| formula | symmetry | case | lab value | method | remark | result |
|---|---|---|---|---|---|---|
| C12H12BIN2O3 | P-1 | - | - | r2SCAN+rVV10 | - | EFG tensor eigenvalue V_zz for B 3.06 ×10²¹ V/m²; EFG asymmetry parameter η at the B site 0.31; B quadrupolar coupling constant C_Q (absolute value) 3.01 MHz; highest nuclear quadrupole resonance frequency of boron 1.53 MHz; EFG tensor eigenvalue V_zz for I 105 ×10²¹ V/m²; EFG asymmetry parameter η at the I site 0.06 |
| Hf4AgZn | P4/mmm | - | - | r²SCAN | - | calculated E_g 0.00 eV |
| CuAl3P2Se2 | P-4m2 | at 600 K | - | r²SCAN | - | 50% quantile of the κ_L-weighted phonon frequency distribution 56 cm-1; 90% quantile of the κ_L-weighted phonon frequency distribution 230 cm-1 |
| ZnAg3 | Pm-3m | - | - | HSE06 | - | softest optical mode frequency at q = 0 (negative if unstable) 98.08 cm-1 |
| Ag2HgGeTe4 | I-4 | -1.5% biaxial strain in the (001) plane | - | r²SCAN | - | strain component in the direction normal to (001) 2.109 % |
| Y2Ni2Au | Cmmm | - | - | r²SCAN | - | Fermi-level DOS projected onto Y 4d orbitals (per eV per Y atom) 0.74; Fermi-level DOS projected onto Ni 3d orbitals (per eV per Ni atom) 0.60; Fermi-level DOS projected onto Au 5d orbitals (per eV per Au atom) 0.090 |
| RaMg2TeS2 | Immm | - | - | PBEsol | - | softest optical mode frequency at q = 0 (negative if unstable) 23.45 cm-1 |
| tungsten(IV) selenide (WSe2) | P6_3/mmc | start: r²SCAN | smallest direct gap = 1.62 eV (300 K, piezoreflectance) | G₀W₀@r2SCAN | - | minimum direct G0W0 band gap (r2SCAN starting point) 2.08 eV; offset of the smallest direct gap above the band gap in G0W0 starting from r2SCAN 0.89 eV |
| K3NpBr6 | P2_1/c | - | - | r2SCAN+U | - | Np magnetic moment 3.78 μ_B |
| HfNi4Li | F-43m | - | - | r²SCAN | - | formation energy -0.32 eV per atom |
| Cu4SiO6 | C222 | - | - | a test of r2SCAN+U's magnetic order (no splitting calculated) | not an altermagnet | HSE06-calculated average altermagnetic (AM) splitting of opposite-spin bands 0.000 eV |
| HgCd2S3 | Cc | Hg vacancy | - | r2SCAN+rVV10 with HSE06 band edges | further charges may be stable | ZPL of the conduction-band-to-defect transition (initial charge state -1) 0.83 eV; structural relaxation energy after a defect of charge -1 captures an electron 0.48 eV; ⟨ħω⟩ (e⁻ capture, initial q = -1) 16 meV; Huang–Rhys factor (lower bound) for electron capture in the -1 charge state 29.8; classical energy barrier to non-radiative electron capture by the defect in charge state -1 0.06 eV |
| Hf4VRu5 | P4/mmm | - | - | r²SCAN | - | DOS at the Fermi level (SOC included) 0.27 per eV per atom; cohesion energy calculated with SO coupling 6.64 eV per atom |
| C15H30O4 | P1 | - | - | r2SCAN+rVV10 shifted to the HSE06 gap | - | E_onset (direct absorption, α = 1/μm) 7.14 eV; calculated absorption onset relative to the band gap 0.25 eV; E_onset (direct absorption, α = 10/μm) 8.32 eV; optical absorption coefficient for vertical transitions at a wavelength of 589 nm 0.00 per μm; ideal solar conversion efficiency of a 0.5 micron thick PV cell without phonon-assisted absorption 0.0 % |
| GaIn2B2P4N | Imm2 | - | - | PBEsol | - | calculated E_g 0.00 eV |
| NdOs4B4 | P4_2/n | - | - | r²SCAN | - | imaginary dielectric function ε_2 (interband only) at 3 eV 19; imaginary dielectric function ε_2 (interband only) at 5 eV 12 |
| ordered CdS0.6Se0.4 | R-3m | - | - | r²SCAN | - | V/N 21.3 Å³ per atom |
| ZrNi3(0001)/Pt3Te4(0001) interface | - | - | - | r2SCAN+rVV10 | - | work of separation 1.98 J/m2; closest atomic contact across the interface 2.43 Å; contact potential difference Φ(ZrNi3) − Φ(Pt3Te4) -0.07 eV |
| Cs3KPt2H4 | P-4m2 | - | - | PET-OMAD-S (machine-learned potential) | without LO-TO splitting | highest optical phonon frequency at Γ 1994 cm-1 |
| KTb2CuS4(011) surface | Cmcm | top layer Cu, then S and S, from the bulk band edges | - | r²SCAN | 4f levels left out | surface ionization potential (IP) 5.04 eV |
| Rb2ZnGeS4 | Fddd | - | - | r2SCAN+rVV10 | - | Zn quadrupolar coupling constant C_Q (absolute value) 4.14 MHz; highest nuclear quadrupole resonance frequency of zinc 1.23 MHz; EFG tensor eigenvalue V_zz for Ge 0.37 ×10²¹ V/m²; EFG asymmetry parameter η at the Ge site 0.48; Ge quadrupolar coupling constant C_Q (absolute value) 1.74 MHz; highest nuclear quadrupole resonance frequency of germanium 0.284 MHz |
| CaCuAg | P-6m2 | - | - | r²SCAN | - | number of 3d electrons per copper atom in filled states 9.9; normalized first moment of the occupied Cu 3d projected density of states about E_F -2.68 eV; number of 4d electrons per silver atom in filled states 9.9; normalized first moment of the occupied Ag 4d projected density of states about E_F -5.28 eV |
| PtSn(10-10)/trigonal La2O3(0001) interface | - | - | - | r2SCAN+rVV10 | - | closest atomic contact across the interface 2.08 Å; interface dipole 1.05 eV |
| Ge3TeSe2 | P3m1 | terbium-for-germanium substitution, site 1a at 0 0 0, in the growth that favours it most | - | r2SCAN+rVV10 with HSE06 band edges | - | defect formation energy ΔH_D,q (q = +1, E_F = E_V) 0.71 eV; defect formation energy ΔH_D,q (q = -1, E_F = E_V) 1.87 eV |
| K3AmF8 | I4/mmm | - | - | r²SCAN | - | energy above the hull (EAH) 0.0 meV/atom; E_coh 4.13 eV per atom; density ρ 4.20 g/cm3; SOC-corrected formation energy -3.192 eV per atom |
| FeS6F2 | P-1 | - | - | r2SCAN+rVV10 | - | ratio of bulk modulus to shear modulus 1.71; longitudinal wave velocity 3.78 km s⁻¹; v_t 2.17 km s⁻¹; Debye velocity 2.41 km s⁻¹; Debye temperature 271 K; minimum lattice thermal conductivity 0.65 W/mK |
| Hf4Fe2In3Sn2 | P2/m | - | - | r²SCAN | - | Fermi-level DOS projected onto Hf 5d orbitals (per eV per Hf atom) 0.38; Fermi-level DOS projected onto Fe 3d orbitals (per eV per Fe atom) 0.40; Fermi-level DOS projected onto In 5s orbitals (per eV per In atom) 0.032; Fermi-level DOS projected onto In 5p orbitals (per eV per In atom) 0.17; Fermi-level DOS projected onto Sn 5s orbitals (per eV per Sn atom) 0.054; Fermi-level DOS projected onto Sn 5p orbitals (per eV per Sn atom) 0.20 |
| La2HfZrP4 | P2/m | - | - | r²SCAN | - | ρλ figure of merit along the worst transport axis 18.2 ×10⁻¹⁶ Ω m² |
| glassy O-In-Ga-Zn (14.3 at.% In, 14.3 at.% Ga and 14.3 at.% Zn, balance O) | - | Pt at the In position (Pt$_{\mathrm{In}}$), mean over sites | - | HSE06 | this method missed its lab check; a learned potential made the glass | E_vert(0→+1) referenced to the valence band maximum 0.44 eV; energy separation from the vertical 0 → +1 level up to the conduction band edge 2.25 eV; E_vert(-1→0) referenced to the valence band maximum 1.08 eV; energy separation from the vertical -1 → 0 level up to the conduction band edge 1.61 eV; E_vert(-2→-1) referenced to the valence band maximum 1.51 eV; energy separation from the vertical -2 → -1 level up to the conduction band edge 1.23 eV |
| VN(100)/Mg2Ge(110) interface | - | - | - | r2SCAN+rVV10 | - | closest atomic contact across the interface 2.19 Å; interface dipole -0.25 eV |
| Ga2AlB2N5 | Imm2 | +1.8% shear strain between [010] and [001] | - | PBEsol | doubtful | hole effective mass (harmonic mean over directions) 0.809 m₀ |
| Ti2O2(PO4) | C2/m | - | - | r2SCAN+U | - | average Bader charge of Ti 2.22 e; average Bader charge of P 3.91 e; average Bader charge of O -1.39 e |